According to DFT-PBEsol, delafossite CoO2Pt (+1.5% biaxial strain in the (0001) plane) has a bulk resistivity at room temperature of 3.9 μΩ-cm. Experimentally, unstrained CoO2Pt (delafossite, R-3m) has a resistivity of 2.1 μΩ cm (single crystal, in the basal plane, 295 K, four-probe a.c. transport).
According to DFT-r2SCAN, tetragonal lanthanum dicarbide has a bulk resistivity at room temperature of 16.2 μΩ-cm.
According to DFT-r2SCAN, scandium molybdenum boride (ScMoB3) (Cmcm) has a bulk resistivity at room temperature of 22.5 μΩ-cm.
At the DFT-PBEsol level, LiRuAs (P4/nmm) shows a bulk resistivity at room temperature of 23.0 μΩ-cm.
According to DFT-PBEsol, rock salt titanium carbide (+2.4% biaxial strain in the (001) plane) has a bulk resistivity at room temperature of 14.8 μΩ-cm. As measured, unstrained TiC (Fm-3m) has a resistivity of 70 μΩ cm (ceramic, 293 K).
According to DFT-PBEsol, 1T-palladium ditelluride has a bulk resistivity at room temperature of 17.9 μΩ-cm. In experiments on PdTe2 (P-3m1), the resistivity is 60 μΩ cm (CdI2 type, ceramic, 300 K, electrical resistivity).
At the DFT-PBEsol level, rock salt yttrium arsenide shows a bulk resistivity at room temperature of 20.2 μΩ-cm.
At the DFT-r2SCAN level, thorium molybdenum boride (ThMo2B6) (Immm) shows a bulk resistivity at room temperature of 16.4 μΩ-cm.
At the DFT-r2SCAN level, rock-salt TaC (Fm-3m) (-0.5% biaxial strain in the (001) plane) shows a bulk resistivity at room temperature of 18.6 μΩ-cm. In the lab, unstrained TaC (Fm-3m) shows a resistivity of 25 μΩ cm (295 K, handbook value).
At the DFT-PBEsol level, AuCd intermetallic (P6_3/mmc) (on the lattice of AuSn) shows a bulk resistivity at room temperature of 6.3 μΩ-cm.
According to DFT-PBEsol, iridium germanide (IrGe) (Pnma) has a bulk resistivity at room temperature of 37.5 μΩ-cm.
According to DFT-PBEsol, BaNi2Zn3Al6 intermetallic (P6/mmm) has a bulk resistivity at room temperature of 23.1 μΩ-cm.